Calculated properties

- CaAuP (P63/mmc): HSE06 average volume per atom 21 Å³/atom; vs experiment: volume = 20.47 Å³/atom (diffraction)
- DyRu2Si2 (#139): MS-PBEl average volume per atom 17 Å³/atom; vs experiment: volume = 16.04 Å³/atom (diffraction)
- CoNi$_{2}$Si$_{5}$W (Imm2, no. 44): PET-OMat-S (machine-learned potential) average volume per atom 14 Å³/atom
- BaCoO$_{8}$P$_{2}$ (R$\bar{3}$, no. 148): r²SCAN+U average volume per atom 12 Å³/atom
- CuAlS2 (P21): HSE06 average volume per atom 19 Å³/atom; vs experiment: CuAlS2 (I-42d): volume = 18.38 Å³/atom (diffraction)
- NbTiZnIn (P4mm): r2SCAN average volume per atom 17 Å³/atom
- orthorhombic lanthanum yttrium oxide (Pnma, no. 62): HSE06 average volume per atom 15 Å³/atom
- PdPt$_{4}$Zr (Cmcm, no. 63): PET-OMAD-S (machine-learned potential) average volume per atom 16 Å³/atom
- Cr$_{2}$Te$_{4}$Ti (C2/m, no. 12): PET-OMat-S (machine-learned potential) average volume per atom 25 Å³/atom
- S$_{2}$Sb$_{3}$ (R$\bar{3}$m, no. 166): r2SCAN average volume per atom 26 Å³/atom
- C8H6Te2 (P21/c): rVV10 average volume per atom 13 Å³/atom
- antiperovskite Ca$_{3}$OSn, (111) biaxial strain, ε = +1.5%: rSCAN average volume per atom 23 Å³/atom; vs experiment: unstrained Ca3OSn (Pm-3m): volume = 22.59 Å³/atom (diffraction)
- Ga$_{23}$IrO$_{48}$Sn$_{6}$ (P1, no. 1): r²SCANh average volume per atom 11 Å³/atom
- Ag$_{3}$La$_{6}$Zn (P2$_{1}$/m, no. 11): r2SCAN average volume per atom 30 Å³/atom
- GdRb$_{2}$S$_{4}$Sc (P$\bar{3}$m1, no. 164): r²SCAN+rVV10 average volume per atom 26 Å³/atom
- IrSc$_{3}$Zn$_{2}$ (P$\bar{3}$m1, no. 164): r2SCAN average volume per atom 18 Å³/atom
- Cs$_{2}$HgTe$_{2}$ (Ibam, no. 72): PBEsol average volume per atom 45 Å³/atom
- Bi$_{2}$O$_{6}$RuSc (P4/mmm, no. 123): PBEsol average volume per atom 13 Å³/atom
- Hg$_{10}$PbS$_{8}$Se$_{4}$Tc (P1, no. 1): r²SCAN+rVV10 average volume per atom 24 Å³/atom
- In$_{2}$Rh$_{4}$YZn (P4/mmm, no. 123): r2SCAN average volume per atom 16 Å³/atom
- LaO$_{6}$PtSb (P312, no. 149): r2SCAN average volume per atom 14 Å³/atom
- Ba$_{2}$GePd (R3m, no. 160): PET-OMat-S (machine-learned potential) average volume per atom 41 Å³/atom
- BiK$_{2}$ScTe$_{4}$ (P2/m, no. 10): r²SCAN+rVV10 average volume per atom 34 Å³/atom
- Fe4Co2SiGe (P-4m2): r2SCAN average volume per atom 11 Å³/atom
- Cu$_{2}$HIIrLa$_{4}$Si$_{3}$ (P3m1, no. 156): r2SCAN average volume per atom 22 Å³/atom
- Ba$_{3}$Sb$_{4}$Sc$_{2}$ (C2/m, no. 12): r²SCAN+rVV10 average volume per atom 37 Å³/atom
- Ag$_{8}$Hf (I4/mmm, no. 139): SevenNet-0 (machine-learned potential) average volume per atom 18 Å³/atom
- Ga2AlAsP4 (Amm2): PBEsol average volume per atom 21 Å³/atom
- jervisite (NaO$_{6}$ScSi$_{2}$): r2SCAN average volume per atom 11 Å³/atom; vs experiment: volume = 11.38 Å³/atom (diffraction)
- AgCs$_{2}$S$_{4}$V (Fddd, no. 70): HSE06 average volume per atom 32 Å³/atom; vs experiment: volume = 30.87 Å³/atom (diffraction)
- germanium monoselenide (Pmmn, no. 59): r²SCAN+rVV10 average volume per atom 23 Å³/atom; vs experiment: GeSe (Pnma): volume = 22.57 Å³/atom (diffraction)
- KCsLi2S2 (P4mm): AM05 average volume per atom 25 Å³/atom